Values from experiment

formula	volume of the conventional unit cell (measured) [Å³]
Na2SrMnV2O8 (P21/c, 56 atoms per cell, 293 K, diffraction)	744
LiCaAlF6 (P-31c, 18 atoms per cell, diffraction)	209.3
LuN (Fm-3m, Z = 4, powder)	107.9
Pd2ZrAl (L2_1 Heusler, Fm-3m, 16 atoms per cell, polycrystal, powder XRD)	262.9
Y2O2Bi (ThCr2Si2 type, I4/mmm, 10 atoms per cell, polycrystal, post-oxidized with Y2O3, excess O incorporated, powder XRD Rietveld)	199
KCoF3 (Pm-3m, 5 atoms per cell)	67.42
AlAs (F-43m, 8 atoms per cell, diffraction)	181.4
Zn4B6O13 (I-43m, Z = 2)	416.8
TlNiF3 (cubic perovskite, Pm-3m, Z = 1, metastable high-pressure phase)	69.43
GaMo4Se8 (F-43m, 52 atoms per cell, 300 K, diffraction)	1062
Li3N (P63/mmc, Z = 2, 293 K, powder X-ray diffraction)	69.64
C19H18 (P-1, 74 atoms per cell, 90 K, diffraction)	697.9
KCoF3 (perovskite, Pm-3m, Z = 1, cubic or pseudocubic cell)	67.92
YbPdAs (hexagonal ZrNiAl-type, P-62m, 9 atoms per cell, 4 K, powder neutron diffraction)	164.5
Sr3La2B4O12 (Pna21, Z = 4, diffraction)	1078
Gd3BS3O3 (P-1, 20 atoms per cell, 293 K, diffraction)	337.2
CH7N9 (P21/c, 68 atoms per cell, 150 K, diffraction)	653.2
Li2Mg2S3O12 (Pbcn, Z = 4, diffraction)	902.5
BaLa2ZnO5 (I4/mcm, 36 atoms per cell, diffraction)	553.3
Ta2N (β, P-31m, Z = 3)	119
C12H8IN3 (P-1, Z = 2, 123 K, diffraction)	537.4
RbScO2 (P63/mmc, 8 atoms per cell, diffraction)	117
RbAlBP2HO9 (P21/c, Z = 4, 295 K, diffraction)	709.9
CoH10C6O5 (Cmce, 176 atoms per cell, 125 K, diffraction)	1663